2H-tungsten disulphide, sheet, 2-layer by rev-vdW-DF2 -> cleavage energy 0.39 J/m^2
CNCl3 in Pnma by r2SCAN+D4 -> ρ 1.81 g/cm3, ΔE vs. competing phases 263 meV atom⁻¹
AlGaCu in P4mm by r2SCAN with the coupling to phonons -> r2SCAN Sommerfeld coefficient 1.93 mJ/(mol K²)
vacancy-ordered double perovskite potassium bromoplatinate by LDA (remark: doubtful) -> static dielectric constant κ 10.1
Ag3TlO4 in Fm-3m by r2SCAN -> magnetic moment per atom 0.00 Bohr magnetons per atom
boron nitride in F-43m, uniaxial strain ε = -3% along [110] by PBEsol -> lowest optical phonon frequency at Γ (imaginary shown as negative) 1043 1/cm, isotropic average of the lattice thermal conductivity tensor at 300 K 944.5 W/(m K), mean phonon thermal conductivity κ_ph at 300 K, excluding phonon-isotope scattering 1950 W/(m K) [observed: unstrained BN (zincblende, F-43m): thermal conductivity 7.6 W/(cm K) (298 K)]
UNi3O6 in R3 by r2SCAN+U -> magnetic moment per atom 0.20 Bohr magnetons per atom
Pd2CuGa in I4/mmm by a learned potential, harmonic, on a structure that the potential relaxed and DFT didn't -> lowest Γ-point optical phonon frequency from a machine-learned potential (negative if imaginary) 124 1/cm, highest zone-centre mode wavenumber from an ML force field neglecting LO/TO splitting 227 1/cm, minimum phonon frequency over cell-doubling q-points with a machine-learned interatomic potential (negative values denote imaginary frequencies) 18 1/cm, most negative phonon frequency (MLIP, 0 if no imaginary modes) 0 1/cm, phonon ω_max (MLIP) 246 1/cm, average phonon frequency from a machine-learning interatomic potential 154 1/cm
Te7O12F4 in P1 by HSE06 -> computed minimum direct band gap 4.41 eV, computed band gap in the presence of spin-orbit coupling 4.21 eV
SnGeI4 in Pm by derived from a calculation of effective masses (r2SCAN on HSE06+D3's structure, without spin-orbit coupling) -> avg. in-plane m_h* from r2SCAN 0.48 m_0
Tl3Lu in Pm-3m, keeping the LuIn3 lattice by PW91 (remark: doubtful) -> electronic DOS in a window of about ±0.2 eV centered on the Fermi energy 0.411 states/eV per atom, average electron speed at the Fermi level 7.796 10⁵ m/s
BeSiP2O8 in C2 by r2SCAN -> computed minimum direct band gap 6.54 eV
BiBa2At in P63/mmc by r2SCAN+rVV10 -> magnetic moment per atom 0.00 Bohr magnetons per atom
NbIrSn in F-43m by HSE06 -> computed band gap E_g 1.29 eV
shandite-type Sn2Ni3S2 in R-3m, +0.75% isotropic strain within the (0001) plane by PBEsol -> electron-phonon resistivity at 300 K 45.2 uOhm cm [observed: unstrained Sn2Ni3S2 (R-3m): resistivity 40 μΩ cm (polycrystal, 98% dense, 300 K, Linseis LSR3-800)]
LiNaO2 in P63/mmc by r2SCAN -> ρ 2.56 g/cm3, ΔE vs. competing phases -28 meV atom⁻¹, atomization energy per atom 3.48 eV per atom
Pb4Y5 in I4/m by a learned potential, on a structure that the potential relaxed and DFT didn't -> equilibrium volume V_0 from ML force field relaxation only (no DFT relaxation) 34.54 Å3/atom, formation energy from a machine-learning potential on its own relaxed structure without DFT relaxation -0.419 eV per atom, MLIP energy above competing phases (MLIP-relaxed structure, no DFT relaxation) 319 meV atom⁻¹ [observed: Pb4Y5 (Pnma): formation enthalpy -542.3 kJ/mol (direct isoperibol calorimetry)]
VZr2N3 in P-3m1 by r2SCAN (remark: doubtful) -> cell volume per atom 10.9 Å3/atom
Co3Si in Fm-3m by r2SCAN -> cell volume per atom 10.6 Å3/atom
Heusler SnMnRh2 by r2SCAN+rVV10 -> ρ 10.42 g/cm3, ΔE vs. competing phases -154 meV atom⁻¹, atomization energy per atom 5.26 eV per atom, DOS at the Fermi level 0.29 per eV per atom
Pd3TiMg2 in P-3m1 by PBEsol -> ρ 7.43 g/cm3, DOS at the Fermi level 0.73 per eV per atom
rhombohedral lead orthophosphate by HSE06 -> computed band gap E_g 4.59 eV
Hf2CN in R-3m, S_N defect, site fraction 1/7 by LAK -> electronic DOS in a window of about ±0.4 eV centered on the Fermi energy 0.222 states/eV per atom
rocksalt lithium bromide, P = 10 GPa by PET-OMAD-S (machine-learned potential) -> cell volume per atom 16.0 Å3/atom [observed: LiBr (Fm-3m) at ambient pressure: volume 20.81 Å³/atom (diffraction)]